Simulation summary

MnFe4Ge3 in Pm
functional: r²SCAN
mean atomic volume: 13.1 Å³ per atom

Ba3 O5 Ru1 in C2/m
functional: r²SCAN
mean atomic volume: 16.7 Å³ per atom

Ba1 In2 Te4 in I422
functional: HSE
mean atomic volume: 38.3 Å³ per atom

C18H14OS2 in P-1
functional: r2SCAN+rVV10
mean atomic volume: 10.0 Å³ per atom

Co1 Ir1 Nb2 in P4/mmm
functional: rVV10
mean atomic volume: 15.7 Å³ per atom

Ge1 Si8 Sn1 in Imm2, uniaxial strain ∥ [001]: +2%
functional: GGA-PBEsol
mean atomic volume: 21.7 Å³ per atom

Cu1 P3 Si2 in Imm2
functional: r²SCAN
mean atomic volume: 17.8 Å³ per atom

Al1 B4 Mn2 W1 in Pmmm
functional: BEEF-vdW
mean atomic volume: 9.3 Å³ per atom

FeIr5 in Cmmm
functional: r²SCAN
mean atomic volume: 13.9 Å³ per atom

Ba3 Cu2 Ga4 in P-6m2
functional: r²SCAN
mean atomic volume: 27.4 Å³ per atom

Al1 La1 S2 in Pmn21
functional: GGA-PBEsol
mean atomic volume: 20.7 Å³ per atom

Hf1 Mo1 Nb1 in I4mm
functional: r²SCAN
mean atomic volume: 18.3 Å³ per atom

La1 Ni1 Y2 in P4mm
functional: LDA
mean atomic volume: 25.0 Å³ per atom

La3 Ni1 Sr1 in Pm-3m
functional: r²SCAN
mean atomic volume: 37.4 Å³ per atom

HgZnSSe in R3m, -1% biaxial strain in the (0001) plane
functional: optPBE-vdW
mean atomic volume: 25.3 Å³ per atom

Pb8 S5 Se1 Te2 in P2/m, uniaxial strain ∥ [001]: +1.5%
functional: r²SCAN
mean atomic volume: 29.1 Å³ per atom

B2 IrAl in Pm-3m, uniaxial strain ∥ [110]: +3%
functional: LDA
mean atomic volume: 13.3 Å³ per atom

Zn2TiSnO6 in R3
functional: r2SCAN+rVV10
mean atomic volume: 10.6 Å³ per atom

Fe5NiIr4 in P4/mmm
functional: r²SCAN
mean atomic volume: 13.0 Å³ per atom

Dy1 Li3 S6 Y2 in C2/m
functional: r²SCAN
mean atomic volume: 20.4 Å³ per atom

Ru0.367Ge0.633Te in R3m, random alloy
functional: r2SCAN+rVV10
remark: The cell didn't keep the structure that is given, since its atoms moved up to 1.5 Å from their sites, so its values are those of a distorted form
mean atomic volume: 24.1 Å³ per atom

ZrScAg8 in P4/m
functional: GGA-PBEsol
mean atomic volume: 17.3 Å³ per atom

Al2 Ca8 Ga1 in C2/m
functional: r²SCAN
mean atomic volume: 31.8 Å³ per atom

Hf3 Ru8 Sn2 Ti3 in Pm-3m
functional: r2SCAN+rVV10
mean atomic volume: 15.6 Å³ per atom

Ca2Pt5Si2 in P4/mmm
functional: r²SCAN
mean atomic volume: 17.1 Å³ per atom

NiPdHg2 in P4/mmm
functional: PET-OMat-S (machine-learned potential)
mean atomic volume: 17.0 Å³ per atom

La9ScMg2 in P4/mmm
functional: r²SCAN
mean atomic volume: 33.9 Å³ per atom

Y2ZnFe3 in R-3m
functional: rVV10
mean atomic volume: 16.7 Å³ per atom

CaZn2 in Imma
functional: HSE
mean atomic volume: 21.7 Å³ per atom

Ga2 H2 O9 S1 Te1 in P21/m
functional: r2SCAN+rVV10
mean atomic volume: 11.2 Å³ per atom
measured: volume 11.27 Å³/atom (100 K, diffraction)

Al1 In1 Sb2 in Pmm2
functional: LDA
mean atomic volume: 30.7 Å³ per atom

double perovskite bismuth nickel manganese oxide in P21/c
functional: r²SCAN
mean atomic volume: 11.5 Å³ per atom